Ti-Pd-Au compound Ti6PdAu in Pm-3 by PBEsol, quasi-harmonic to first order, at constant pressure, with the electrons' part, if any -> PBEsol specific heat at constant pressure at 300 K 196.0 J/(mol K)
cobalt uranium sulfide (CoU2S5) in C2/c by r2SCAN -> entropy of lattice vibrations at 50 K 32.0 J/(mol K), entropy of lattice vibrations at 100 K 89.6 J/(mol K), entropy of lattice vibrations at 200 K 190.4 J/(mol K), entropy of lattice vibrations at 298 K 260.8 J/(mol K), entropy of lattice vibrations at 600 K 395.2 J/(mol K), entropy of lattice vibrations at 1000 K 495.2 J/(mol K)
FeCo2Ni5 in Pbam by r2SCAN -> E_hull 50 meV/atom, cohesive energy (E_coh) 4.70 eV per atom, total DOS at the Fermi energy 0.86 per eV per atom, unrenormalized Sommerfeld coefficient γ0 16.24 mJ/(mol K²), mass density 9.01 g/cm³
Rh-Pd-Zn compound Rh2PdZn3 in P4/mmm by r2SCAN -> E_hull 4 meV/atom, cohesive energy (E_coh) 3.75 eV per atom, total DOS at the Fermi energy 0.35 per eV per atom, unrenormalized Sommerfeld coefficient γ0 4.98 mJ/(mol K²), mass density 10.44 g/cm³
cerium iridium silicide (CeIr3Si2) in P6/mmm by r2SCAN -> E_hull 63 meV/atom, cohesive energy (E_coh) 6.77 eV per atom, total DOS at the Fermi energy 0.62 per eV per atom, unrenormalized Sommerfeld coefficient γ0 8.76 mJ/(mol K²), mass density 12.92 g/cm³, formation energy E_f calculated with spin–orbit coupling (SOC) -0.966 eV per atom
Fe-Co-Pt compound FeCo5Pt12 in Cmmm by r2SCAN -> E_hull 0.0 meV/atom, cohesive energy (E_coh) 5.55 eV per atom, total DOS at the Fermi energy 0.53 per eV per atom, unrenormalized Sommerfeld coefficient γ0 22.3 mJ/(mol K²), mass density 17.61 g/cm³, formation energy E_f calculated with spin–orbit coupling (SOC) -0.170 eV per atom
silver nickel oxide (Ag2NiO3) in P-3m1 by r²SCAN+U -> E_hull 127 meV/atom, total DOS at the Fermi energy 0.37 per eV per atom, unrenormalized Sommerfeld coefficient γ0 5.22 mJ/(mol K²), mass density 7.96 g/cm³
lanthanum titanium selenide (LaTi4Se8) in R-3m by r2SCAN -> E_hull 29 meV/atom, cohesive energy (E_coh) 4.81 eV per atom, total DOS at the Fermi energy 0.53 per eV per atom, unrenormalized Sommerfeld coefficient γ0 16.2 mJ/(mol K²), mass density 4.90 g/cm³
14H-SiC in P3m1 by r2SCAN -> bulk modulus (0 K) 222 GPa, bulk modulus (300 K) 221 GPa, heat capacity at constant pressure (T = 300 K) 27.0 J/(mol K), specific heat capacity at 300 K 0.675 J/(g K) [measured: SiC (phase not stated): heat capacity = 27.2 J/(mol K) (293 K); SiC (zinc-blende (B3, 3C), F-43m): bulk modulus = 228 GPa (powder, 300 K, in situ synchrotron XRD)]
V-W-Ru compound VWRu in P4/nmm, (100)-oriented surface, 6.1 Å film by PBEsol+DMFT -> Sommerfeld parameter γ 10.383 mJ/(mol K²)
rutile iron dioxide (FeO2) by PBEsol+DMFT (remark: not the ground state; doubtful: differences from other cells or methods may come from unequal k-meshes, smearings or other settings) -> Sommerfeld parameter γ 64.20 mJ/(mol K²)
strontium calcium cadmium phosphide (SrCaCdP2) in Cmc21 by r²SCAN+rVV10 -> isochoric molar heat capacity at 50 K 36.0 J/(mol K), isochoric molar heat capacity at 100 K 77.0 J/(mol K), isochoric molar heat capacity at 200 K 108.0 J/(mol K), isochoric molar heat capacity at 298 K 116.5 J/(mol K), isochoric molar heat capacity at 600 K 122.5 J/(mol K), isochoric molar heat capacity at 1000 K 124.0 J/(mol K)
La-Co-Sn compound LaCo2Sn2 in P4/nmm by r2SCAN -> E_hull 143 meV/atom, cohesive energy (E_coh) 4.27 eV per atom, total DOS at the Fermi energy 0.63 per eV per atom, unrenormalized Sommerfeld coefficient γ0 7.40 mJ/(mol K²), mass density 7.74 g/cm³, formation energy E_f calculated with spin–orbit coupling (SOC) -0.293 eV per atom
C49 HfSi2 in Cmcm by r2SCAN -> E_hull 10 meV/atom, cohesive energy (E_coh) 5.79 eV per atom, total DOS at the Fermi energy 0.21 per eV per atom, unrenormalized Sommerfeld coefficient γ0 1.50 mJ/(mol K²), mass density 8.02 g/cm³, formation energy E_f calculated with spin–orbit coupling (SOC) -0.561 eV per atom [measured: density = 8.03 g/cm³ (C49)]
Cu2ZnSiTeSe3 in Cm by r2SCAN -> isochoric molar heat capacity at 50 K 68.0 J/(mol K), isochoric molar heat capacity at 100 K 129.6 J/(mol K), isochoric molar heat capacity at 200 K 173.6 J/(mol K), isochoric molar heat capacity at 298 K 186.4 J/(mol K), isochoric molar heat capacity at 600 K 196.0 J/(mol K), isochoric molar heat capacity at 1000 K 198.4 J/(mol K)
yttrium iron aluminum oxide (Y7FeAl24O48) in C2, element: Fe by a learned potential, harmonic, on a structure that the potential relaxed and DFT didn't -> first phononic band gap edge ratio from a machine-learned interatomic potential (upper/lower, 1 when there is no gap) 1.03, zero-point vibrational energy (ZPVE) from a machine-learning interatomic potential 85.9 meV/atom, vibrational contribution to the entropy at T = 298 K (ML potential) 1096 J/(mol K), Fe-projected average phonon frequency ⟨ω⟩ (ML potential) 211 cm⁻¹, √⟨u²⟩ per Cartesian direction for Fe at T = 298 K (machine-learned force field) 0.075 Å
Cr5Ir in P4/mmm, (110) surface, 4.0 Å film by PBEsol+DMFT -> Sommerfeld parameter γ 24.348 mJ/(mol K²)
Rb2AgPS4 in P-1 by r²SCAN+rVV10 -> entropy of lattice vibrations at 50 K 56.8 J/(mol K), entropy of lattice vibrations at 100 K 126.4 J/(mol K), entropy of lattice vibrations at 200 K 226.4 J/(mol K), entropy of lattice vibrations at 298 K 295.2 J/(mol K), entropy of lattice vibrations at 600 K 427.2 J/(mol K), entropy of lattice vibrations at 1000 K 527.2 J/(mol K)
hafnium iron gallium germanide (Hf3Fe3Ga2Ge) in P-62m, double counting: fixed, bands: pbesol, kelvin: 600 by PBEsol+DMFT at 600 K with a fixed double counting -> proportion of states on the magnetic ions at the poorer edge of the DMFT band gap, defined as 0 if the gap is absent or set by a broad band 0.00 %, electronic heat capacity coefficient by DMFT 39.6 mJ/(mol K²)
BiGa2RuO8 in Cmmm by r2SCAN -> entropy of lattice vibrations at 50 K 11 J/(mol K), entropy of lattice vibrations at 100 K 48 J/(mol K), entropy of lattice vibrations at 200 K 136 J/(mol K), entropy of lattice vibrations at 298 K 216 J/(mol K), entropy of lattice vibrations at 600 K 394 J/(mol K), entropy of lattice vibrations at 1000 K 539 J/(mol K)
Tutton salt Tl2Mn(SO4)2·6H2O by r²SCAN+U+rVV10 -> entropy of lattice vibrations at 50 K 93 J/(mol K), entropy of lattice vibrations at 100 K 211 J/(mol K), entropy of lattice vibrations at 200 K 400 J/(mol K), entropy of lattice vibrations at 298 K 552 J/(mol K), entropy of lattice vibrations at 600 K 896 J/(mol K), entropy of lattice vibrations at 1000 K 1203 J/(mol K)
Sr3MgCoO6 in C2/c by r²SCAN+U -> entropy of lattice vibrations at 50 K 11 J/(mol K), entropy of lattice vibrations at 100 K 51 J/(mol K), entropy of lattice vibrations at 200 K 144 J/(mol K), entropy of lattice vibrations at 298 K 226 J/(mol K), entropy of lattice vibrations at 600 K 396 J/(mol K), entropy of lattice vibrations at 1000 K 531 J/(mol K)
zirconium gallium silicide (ZrGaSi) in Cmcm by r²SCAN, harmonic -> upper bound over lower bound of the lowest forbidden phonon frequency range (DFT-r2SCAN, 1 if there is none) 1.03, DFT-r2SCAN zero point energy 38.1 meV/atom, r2SCAN vibrational entropy at 298 K 87.6 J/(mol K)
BiMg2ScO6 in R3 by r2SCAN -> entropy of lattice vibrations at 50 K 7 J/(mol K), entropy of lattice vibrations at 100 K 31 J/(mol K), entropy of lattice vibrations at 200 K 102 J/(mol K), entropy of lattice vibrations at 298 K 170 J/(mol K), entropy of lattice vibrations at 600 K 320 J/(mol K), entropy of lattice vibrations at 1000 K 442 J/(mol K)